Calculated properties

[r2SCAN] Tl2Sr(SeO4)2 [R-3m]: first-order pressure coefficient of the electronic gap = -115 meV/GPa, calculated band gap volume deformation potential = 4.19 eV, calculated volume deformation potential of the minimum direct band gap = 3.54 eV, modulus of hydrostatic compression = 36.5 GPa
[r2SCAN+U] perovskite YTiO3 [Pnma]: first-order pressure coefficient of the electronic gap = -12.5 meV/GPa, calculated band gap volume deformation potential = 2.33 eV, calculated volume deformation potential of the minimum direct band gap = 1.47 eV, normalized volume derivative of the magnetic moment, (V/M)(dM/dV) = 0.08, modulus of hydrostatic compression = 186 GPa [experimental value: bulk modulus 163 GPa (orthorhombic perovskite (GdFeO3 type), 295 K, synchrotron powder XRD in diamond-anvil cell)]
[r2SCAN+rVV10] ordered Hg0.5Cd0.5Te [Cm]: first-order pressure coefficient of the electronic gap = 62.3 meV/GPa, calculated band gap volume deformation potential = -2.65 eV, calculated volume deformation potential of the minimum direct band gap = -2.65 eV, modulus of hydrostatic compression = 42.6 GPa